1. Ba6AuIn2N in P21/c: DFT (r2SCAN) nearest-neighbour bond length d(Ba–N) 2.74 angstrom, nearest-neighbour bond length d(Ba–Au) 3.25 angstrom, nearest-neighbour bond length d(Ba–In) 3.58 angstrom
2. La3Tl in Pm-3m: DFT (r2SCAN) La 5d PDOS at E_F (states/eV/La atom) 1.12, La 4f PDOS at E_F (states/eV/La atom) 0.12, Tl 6s PDOS at E_F (states/eV/Tl atom) 0.006, Tl 6p PDOS at E_F (states/eV/Tl atom) 0.54
3. La2Mg3Ni2Zn in Cm, monoclinic: DFT (r2SCAN) elastic constant C11 97.0 GPa, elastic constant C12 45.4 GPa, elastic constant C13 32.7 GPa, elastic constant C22 74.6 GPa, elastic constant C23 61.0 GPa, elastic constant C33 77.2 GPa
4. Ni5Cu5Zn2 in C2/m, monoclinic: DFT (r2SCAN) real part of the dielectric function at 633 nm -7.9, absorptive part ε_2 of the complex permittivity for 633 nm light 18
5. beta-silicon nitride: DFT (r2SCAN) ΔE_f -1.28 eV atom⁻¹ [lab value: formation enthalpy = -1.226 eV/atom (powder, 298.15 K, fluorine combustion calorimetry)]
6. BaAu2SnS4 in I222: r2SCAN + spin-orbit coupling (remark: The undoped crystal's own electrons and holes change the coefficient by 10 μV/K or more up to 10¹⁸ per cm³ at 900 K, and the second set's often at heavier doping and lower temperature too. Those values hang on the gap, and on giving electrons and holes the same relaxation time. r2SCAN usually makes a gap too narrow. HSE06 gives these bands a gap of 1.46 eV) equilibrium electron-hole pair density of the undoped crystal at 600 K 2.1e+15 cm^-3, equilibrium electron-hole pair density of the undoped crystal at 900 K 1.1e+17 cm^-3
7. Sr3Ga3Ge2NbO14 in P321, electrons: r2SCAN + spin-orbit coupling peak relaxation-time-normalized power factor at room temperature 6.4 ×10¹⁰ W/(m K² s), peak relaxation-time-normalized power factor at 600 K 14 ×10¹⁰ W/(m K² s), peak relaxation-time-normalized power factor at 900 K 18 ×10¹⁰ W/(m K² s)
8. Cs2Na2OIBr in I4mm, tetragonal: DFT-PBEsol (remark: without LO-TO splitting) ω_max(Γ) 294 cm-1